Simulation summary

| Compound | Space group | Case | Theory | Remark | Result | experimental value |
|---|---|---|---|---|---|---|
| cubic Ti-Ag compound Ti3Ag | Pm-3n | ε_biax = -3% in the (001) plane | PET-OMat-S (machine-learned potential) | - | lowest optical phonon frequency at Γ (imaginary shown as negative) 109.5 cm^-1 | - |
| orthorhombic niobium tantalum carbide (Nb2TaC3) | Immm | - | PBEsol+DMFT | - | largest long-lived d-shell local moment in the paramagnetic state 0.077 Bohr magnetons; maximum short-time (τ = 0) d-shell moment 1.655 Bohr magnetons; quasiparticle mass renormalization 1.045 | - |
| tetragonal scandium indium aluminum nitride (ScInAl2N4) | P4/mmm | - | DFT-PBEsol | - | elastic modulus C33 374.3 GPa; elastic modulus C44 187.7 GPa; Poisson's ratio (Voigt–Reuss–Hill average) 0.220; longitudinal sound velocity v_l (polycrystalline) 8.821 km s⁻¹; transverse sound velocity v_t of the polycrystalline aggregate 5.287 km s⁻¹; Debye characteristic temperature from elastic data 798.7 K | - |
| rhombohedral lithium silver yttrium bromide (LiAg2YBr6) | R-3 | - | DFT-r2SCAN | - | band gap E_g neglecting spin-orbit coupling (r2SCAN) 3.46 eV | - |
| BaBr2 | P31m | neutral Ba vacancy (site 2 of 2), 27-atom cell | vdW-DF-C09 | doubtful: the moment doesn't fit the electron count, so bands are partly filled on this k-mesh | net spin magnetisation per cell 1.854 Bohr magnetons; maximum local spin moment 0.219 Bohr magnetons | - |
| schafarzikite-type ZnSb2O4 | - | - | DFT-r2SCAN | - | energy above the ground-state hull 0.0 meV atom⁻¹; cohesive energy (E_coh) 4.04 eV/atom; density 5.68 g/cm^3; ΔE_f with SOC -1.470 eV/atom | - |
| tetragonal Sn2GeO6 | P42/mnm | temperature: 300 | Boltzmann equation in r²SCAN | - | r2SCAN BTE lattice thermal conductivity at 300 K, averaged over x, y and z 28.60 W m⁻¹ K⁻¹; lattice thermal conductivity along the least conductive direction at 300 K (r2SCAN) 26.9 W m⁻¹ K⁻¹; anisotropy factor κ_lat(max)/κ_lat(min) at T = 300 K from the BTE with the r2SCAN meta-GGA 1.19; average relative linewidth ⟨Γ/ω⟩ at 300 K from the r2SCAN phonon Boltzmann equation 0.92 %; off-diagonal share of the lattice thermal conductivity at 300 K from r2SCAN Boltzmann transport 1.55 % | - |
| tetragonal Ga-Sn-Bi compound Ga2Sn2Bi | P4/mbm | (100) surface, 4.3 Å thick film | DFT-HSE06 | doubtful: it includes the strain energy of another functional's geometry | surface energy per unit area 0.39 J/m2 | - |
| RuCu6Ni2 | Immm | - | DFT-HSE06 | - | density of electronic states g(E) within roughly 0.4 eV on either side of the Fermi level 0.327 states/eV per atom; spin polarization near the Fermi level -25.35 %; maximum local spin moment 1.407 Bohr magnetons | - |
| Bi contact to ZnSe(110) | - | - | DFT-r2SCAN | - | interfacial energy 0.572 J/m2 | - |
| monoclinic BiSbCl | C2/m | - | r²SCAN shifted to the HSE06 gap with spin–orbit coupling | - | calculated energy difference ΔE (absorption onset minus band gap) 0.08 eV; direct absorption onset at α = 10 μm⁻¹ 1.26 eV; α_dir(589 nm) 32 per μm; ideal PCE at 0.5 μm absorber thickness (direct transitions only) 17.3 % | - |
| tetragonal lithium neptunium antimonide (LiNpSb2) | P4/nmm | - | DFT-r2SCAN | - | maximum local magnetic moment 3.84 Bohr magnetons; volume magnetization μ_0M 0.00 T; magnitude of the spin polarisation P at the Fermi energy 0.00 %; lowest energy among non-FM spin configurations, referenced to FM -160 meV per magnetic atom | - |
| orthorhombic La-Ir-Pb compound LaIrPb2 | Cmcm | - | TM | doubtful: it includes the strain energy of another functional's geometry | formation enthalpy -0.28 eV/atom | - |
| Pr2SiO4(CO3) | P-1 | - | DFT-r2SCAN | - | m_e* at 7° from [101] 1.8 m₀; m_e* at 16° from [11−1] 3.4 m₀; effective electron mass at 17° to the b* axis 9.6 m₀ | - |
| amorphous Si47Te27Se26 | - | - | r²SCAN+rVV10 | a learned potential made the glass | average BEC of Se -1.42 e; average BEC of Si 1.30 e; average BEC of Te -0.91 e | - |
| rhombohedral Cd3BeTeSe3 | R3m | - | DFT-PBEsol | - | hole effective mass (harmonic mean over directions) 0.281 m₀ | - |
| AgAu6Ge | P4/mmm | - | DFT-r2SCAN | metallic, and in good metals electrons carry most of the heat | ratio of bulk to shear moduli (K/G) 18.0; longitudinal sound velocity v_L 2.96 km s⁻¹; transverse sound velocity 0.67 km s⁻¹; Debye sound velocity v_D 0.77 km s⁻¹; Debye temperature 88 K; lower limit of lattice thermal conductivity 0.35 W m⁻¹ K⁻¹ | - |
| triclinic C20H18O8 | P-1 | - | r²SCAN+rVV10 | - | C 2p orbital occupancy per atom 2.6; band center ε_2p − E_VBM of occupied C states -5.43 eV; H 1s orbital occupancy per atom 0.6; band center ε_1s − E_VBM of occupied H states -6.08 eV; O 2p orbital occupancy per atom 4.4; band center ε_2p − E_VBM of occupied O states -4.47 eV | - |
| F-43m BAs(111)B on P63mc InN(10-10) | - | - | r²SCAN+rVV10 | - | work of separation 2.77 J/m2; minimum interfacial distance 1.47 Å; interface dipole 0.83 eV | - |
| Ba2AgInO4 | P4/mmm | - | DFT-r2SCAN | - | m_e* in the ab plane 0.42 m₀; effective mass of electrons along the crystallographic c axis 0.24 m₀ | - |
| triclinic yttrium gold oxide (Y3AuO6) | P-1 | - | DFT-HSE06 | - | ε_inf 4.29; RI 2.07; n_max − n_min 0.277; normal-incidence reflectivity from ε_∞ 0.122; α_el 16.9 Å³ per formula unit | - |
| Si8Sb3As8 | P-3 | - | r²SCAN+D4 | - | formation enthalpy -0.07 eV/atom | - |
| monoclinic Co-Ni compound Co2Ni5 | C2/c | - | DFT-r2SCAN | - | elastic constant C46 -0.4 GPa | - |
| Hg2SnGeAs4 | I-4 | - | r²SCAN+rVV10 | - | width of the photon-energy interval showing hyperbolic behaviour 0.00 eV; C*_ab 4; lightness L* 68; CIELAB a* 4; yellowness (b*) -2; solar absorptance of a flat surface 57 % | - |
| monoclinic CuAlO5As | P21/c | T = 600 K | DFT-r2SCAN | - | phononic part of the thermal conductivity for heat flow along the crystallographic a axis 3.1 W m⁻¹ K⁻¹; b-axis lattice thermal conductivity 4.0 W m⁻¹ K⁻¹; κ_L,c 2.8 W m⁻¹ K⁻¹ | - |
| MnGe2 | I4/mcm | - | DFT-PBEsol | - | density of electronic states g(E) within roughly 0.4 eV on either side of the Fermi level 0.674 states/eV per atom; spin polarization near the Fermi level 7.44 %; maximum local spin moment 1.525 Bohr magnetons | - |
| CdZn3Se4 | P-43m | Cd vacancy | r²SCAN with HSE06 band edges | further charges may be stable | emission FWHM at 300 K for electron capture in charge state -1 0.37 eV | - |
| non-crystalline (SiO2)0.79(TiO2)0.21 | - | - | r²SCAN+rVV10 | a learned potential made the glass; the cells have voids; this method failed its lab check; its conductivities tend to be low | Allen-Feldman thermal conductivity at 100 K 0.462 W m⁻¹ K⁻¹; Allen-Feldman thermal conductivity at 150 K 0.630 W m⁻¹ K⁻¹; Allen-Feldman thermal conductivity at 200 K 0.744 W m⁻¹ K⁻¹; Allen-Feldman thermal conductivity at 250 K 0.827 W m⁻¹ K⁻¹; Allen-Feldman thermal conductivity at 400 K 0.974 W m⁻¹ K⁻¹; Allen-Feldman thermal conductivity at 500 K 1.03 W m⁻¹ K⁻¹ | - |
| orthorhombic Sr-Pd-Al compound SrPd2Al | Pmmn | - | DFT-r2SCAN | - | ω_p 4.6 eV; rms Fermi velocity 0.74 ×10⁶ m/s; ω_log 14 meV; coupling-weighted RMS phonon energy 20 meV; electron-phonon coupling constant λ times mean square phonon energy 79 meV²; λ-weighted median phonon energy 12 meV | - |
| infinite-layer CuSrO2 | P4/mmm | ε_biax = -1.6% in the (001) plane | DFT-r2SCAN | without LO-TO splitting | maximum zone-center phonon frequency (no LO-TO splitting) 575 cm^-1 | unstrained CuSrO2 (Cmcm): highest zone-centre phonon 580 cm⁻¹ (single crystal, polarized far-infrared reflectivity fit) |
| hexagonal strontium vanadium nitride (Sr3VN3) | P63/m | - | DFT-r2SCAN | - | ⟨q_Bader⟩(Sr) 1.42 e; ⟨q_Bader⟩(V) 1.08 e; ⟨q_Bader⟩(N) -1.78 e | - |
| rhombohedral lithium manganese indium selenide (LiMnIn4Se8) | R3m | - | r²SCAN+rVV10 | - | volume magnetization μ_0M 0.13 T; spin polarization at E_F 100 % | - |